First-principles data

Within r2SCAN+rVV10, the TaN(001) (rock salt type)/Pb(001) interface is found to have a wetting angle of 0 ° and an interface spacing of 2.68 Å. Within r2SCAN, chalcopyrite ZnSnN2 (I-42d) is found to have a per-atom electron population of the occupied Zn(3d) states of 10, a mean energy of the filled zinc 3d states measured from the valence band edge of -5.35 eV, a per-atom electron population of the occupied Sn(5s) states of 1.0, a mean energy of the filled tin 5s states measured from the valence band edge of -8.57 eV, a per-atom electron population of the occupied Sn(5p) states of 1.2 and a mean energy of the filled tin 5p states measured from the valence band edge of -3.82 eV. Within r2SCAN with spin–orbit coupling, La12Co6Pd (Im-3) is found to have an orbital contribution to the Co magnetic moment with spins oriented along the c axis of 0.040 Bohr magnetons, a La orbital moment for magnetization along the a axis of -0.002 Bohr magnetons and a Co orbital moment for magnetization along the a axis of 0.040 Bohr magnetons. Within r2SCAN, Cs4ZnGe2O7 (P-1) is found to have an energy above hull (E_hull) of 50 meV atom⁻¹, an E_coh of 4.08 eV atom⁻¹ and a theoretical density of 4.55 g/cc. Within r2SCAN, AgHf2N3 (P-3m1) is found to have a me* of 0.56 m0. Within r2SCAN, YMg2Ge (P4/mmm) is found to have a per-atom electron population of the occupied Y(4d) states of 2.7, a DOS-weighted average of E − EF over occupied Y 4d states of -2.08 eV, a per-atom electron population of the occupied Ge(4s) states of 1.5, a DOS-weighted average of E − EF over occupied Ge 4s states of -8.67 eV, a per-atom electron population of the occupied Ge(4p) states of 3.6 and a DOS-weighted average of E − EF over occupied Ge 4p states of -2.62 eV. Mg2Pd3Si (R-3m) was studied in r2SCAN, where its shear modulus equals 59.3 GPa, its Young's modulus equals 155 GPa, its lateral contraction ratio ν equals 0.30, its theoretical density equals 6.86 g/cc, its bulk modulus equals 131 GPa and its Ranganathan–Ostoja-Starzewski anisotropy index equals 0.45. Within HSE06, Si0.79Y0.21O1.65N0.16 glass (remark: a learned potential made the glass) is found to have a computed gap with tail states of 5.231 eV. Within r2SCAN, the 121Sb Mössbauer spectrum of AuSb (Fm-3m) is found to have an isomeric shift of Sb referred to InSb of -2.02 mm/s and a Sb quadrupole interaction eQV_zz of 0.00 mm/s. Cs2NaZnF6 (Fm-3m) was studied in SevenNet-l3i5 (machine-learned potential), where its lowest optical phonon frequency at Γ (imaginary shown as negative) equals 61.99 cm⁻¹. Within r2SCAN+U+rVV10, KMnSnCl5 (C2/c) is found to have a VB1–VB2 splitting in the spin channel of the VBM of 0.42 eV. As measured, C22H8NiO6S12 (P21/c) at ambient pressure has a volume of 14.38 Å³/atom (290 K, diffraction). Within LDA, C22H8NiO6S12 (P21/c) (at 3 GPa) is found to have a mean atomic volume of 11.5 Å3/atom. MoCo3 (R-3m) was studied in BEEF-vdW, where its total magnetic moment per atom equals 0.24 μB per atom. the (101) CuAlTe2 surface (I-42d) (Cu termination above Te, from the bulk band edges) was studied in HSE06, where its surface electron affinity χ equals 3.07 eV. BaCd2Ti2O7 (Imm2) was studied in r2SCAN, where its Vzz(Ti) equals 4.22 ×10²¹ V/m², its ηQ(Ti) equals 0.36, its Ti quadrupolar coupling constant CQ (absolute value) equals 25.2 MHz and its highest pure quadrupole resonance frequency of titanium equals 5.33 MHz. Within HSE06, a C atom occupying an O site in O66.67Sn33.33 glass (remark: this method failed its lab check; a learned potential made the glass; often metastable) is found to have a std. dev. of the +2/0 charge transition level (above VBM, over sites) of 0.11 eV. Cs2CdMgI2Br4 (I4/mmm) was studied in PBEsol, where its lowest optical phonon frequency at Γ (imaginary shown as negative) equals -26.16 cm⁻¹. TlWSbO6 (Ima2) was studied in r2SCAN, where its me*[010] equals 1.7 m0, its electron m* (∥ c) equals 2.5 m0 and its electron effective mass along a equals 3.1 m0. Ba2MnThSe5 (Cmc21) was studied in r2SCAN, where its average manganese spin moment with its induced spin polarisation included equals 4.94 Bohr magnetons. Within r2SCAN+U, Ca3Mn2O7 (Cmc21) is found to have a total magnetic moment per atom of 0.00 μB per atom. Within r2SCAN, La2CoNi3As4 (P-4m2) (remark: metallic, and in good metals electrons carry most of the heat) is found to have a bulk-to-shear modulus ratio of 1.82, a longitudinal wave velocity of 5.13 km s⁻¹, a transverse speed of sound of 2.89 km s⁻¹, a mean sound speed of 3.21 km s⁻¹, a Debye temperature θD of 372 K and a minimum lattice thermal conductivity κ_min of 0.92 W m⁻¹ K⁻¹. Fe13O15 (P-1) was studied in HSE06, where its computed minimum direct energy gap equals 1.99 eV. Within r2SCAN+rVV10, Ge10Te83S7 glass (at.%) (remark: a learned potential made the glass) is found to have a harmonic phonon specific heat at 100 K of 0.175 J/g·K, a harmonic phonon specific heat at 150 K of 0.194 J/g·K, a harmonic phonon specific heat at 200 K of 0.202 J/g·K, a harmonic phonon specific heat at 250 K of 0.207 J/g·K, a harmonic phonon specific heat at 300 K of 0.209 J/g·K and a harmonic phonon specific heat at 400 K of 0.212 J/g·K. Within PBEsol, NbMo5 (C2/m) is found to have a mean atomic volume of 15.6 Å3/atom.